Computed values

- monoclinic LiPbLuSe3 in C2/m: DFT-r2SCAN atomic volume 24.6 Å³ per atom
- Mn2Sb2O7 in Fd-3m: DFT-r2SCAN atomic volume 11.9 Å³ per atom [experiment: Mn2Sb2O7 (P3121): volume = 11.81 Å³/atom (diffraction)]